Simulation summary

formula  space group  system  method  remark  electron band mass [m_0]  lab value
Al3PAsSb  Cm  -  PBE  doubtful  0.35  -
CaCN2  R-3m  at 2 GPa  PBE  -  0.61  -
tetragonal MgHgS2  P-4m2  -  WC  -  0.14  -
wurtzite AlN  P63mc  -2% biaxial strain in the (0001) plane  PBE+D3(BJ)  -  0.31  -
rhombohedral Zn2STe  R3m  -1.5% uniaxial strain along [0001], other dimensions held  PBE+U  -  0.15  -
zinc-blende ZnSe  F-43m  at 1.5 GPa  mBJ  -  0.19  ZnSe (F-43m) at ambient pressure: electron mass 0.13 m_e
LiF  -  +1% biaxial strain in the (111) plane, other dimensions held  PBE  -  0.83  -
cubic SrF2  Fm-3m  at 10 GPa  PBEsol  -  0.51  -